DFT results

Within PBEsol+DMFT at 600 K, Cl4CrNa2 (space group P2_1/c) (double counting: following, kelvin: 600) is found to have a smaller of the magnetic-ion shares of the valence and conduction band edge states in DMFT, taken as 0 when no gap exists or a wide band sets it of 76 % and a mean persistent Cr moment (DMFT) of 4.0 Bohr magnetons.

NaAl(CO3)(OH)2 (dihydroxyaluminum sodium carbonate) (space group Imma) was studied in DD-r2SCANH, where its E_g^dir − E_g (DD-r2SCANH) equals 0.23 eV.

Within GW (G₀W₀@PBE), MgO2Zn (space group P3m1) (+1.5% equibiaxial strain in (0001)) is found to have a calculated band gap of 3.5 eV. Experimentally, Mg0.5Zn0.5O (alloy) has a band gap of 4.5 eV (film, metastable solid solution).

ussingite (AlHNa2O9Si3) was studied in r2SCAN, where its V/N equals 12 Å^3/atom. Experimentally, it has a volume of 12.48 Å³/atom (diffraction).

Within r2SCAN, Ba2FeO6Os (space group R-3m) is found to have a crystallographic density D_x of 7.49 g/cm3, a decomposition energy (negative if stable) of 22 meV/atom and a cohesive energy of the solid of 5.58 eV per atom.

Within r2SCAN, ZrV2 (space group P63/mmc) is found to have a ΔH_f of 0.0 eV per atom.

rhombohedral BiI3 (space group R-3) was studied in r2SCAN+rVV10, where its lowest zone-center optical phonon frequency equals 36 cm-1, its highest Γ-point phonon frequency including LO–TO splitting equals 151 cm-1 and its mean wavenumber of the polar vibrational modes equals 81 cm-1.

AgBiBr2S (space group Cmcm) was studied in HSE06, where its calculated minimum direct band gap equals 1.34 eV.

LiO3Sc2 (space group Immm) was studied in r2SCAN, where its V/N equals 10 Å^3/atom.

Cd(OH)Cl (cadmium hydroxychloride) (space group P6_3mc) was studied in r2SCAN+rVV10, where its crystallographic density D_x equals 4.65 g/cm3, its decomposition energy (negative if stable) equals -36 meV/atom and its cohesive energy of the solid equals 3.29 eV per atom.

Within r2SCAN, Cs2Au2CdAs2 (space group C2/m) is found to have a net magnetic moment μ of 0.0 Bohr magnetons per atom.

Within r2SCAN, AlBLa3 (space group Pm-3m) is found to have a ΔH_f of -0.1 eV per atom.

SiSe2 (space group P3221) was studied in PBEsol, where its Debye temperature derived from elastic moduli equals 188.4 K.

AsBa2F2Mn2Sb (space group Pmma) was studied in r2SCAN, where its crystallographic density D_x equals 5.50 g/cm3, its decomposition energy (negative if stable) equals 9 meV/atom and its cohesive energy of the solid equals 4.36 eV per atom.

Within r2SCAN, CuAu-ordered copper gallium sulfide (space group P-4m2) is found to have a r2SCAN high-frequency relative permittivity of 7.40. Experimentally, CuGaS2 (chalcopyrite, I-42d) has an electronic permittivity of 6.15.

Within r2SCAN, AsNiSr (space group P6_3/mmc) is found to have a crystallographic density D_x of 5.69 g/cm3, a decomposition energy (negative if stable) of 10 meV/atom, a cohesive energy of the solid of 3.98 eV per atom and an electronic DOS g(E_F) of 0.70 per eV per atom.